NaTlSSe (I212121) was studied in MACE-MPA-0 (machine-learned potential) (remark: doubtful: it relaxed to a cell whose proportions differ from the given one's by over 8%), where its formation energy equals -0.56 eV atom⁻¹.

orthorhombic SiS2 was studied in rVV10, where its formation energy equals -0.74 eV atom⁻¹. When it is measured, the formation enthalpy is -250 kJ/mol (298 K, thermochemical tables).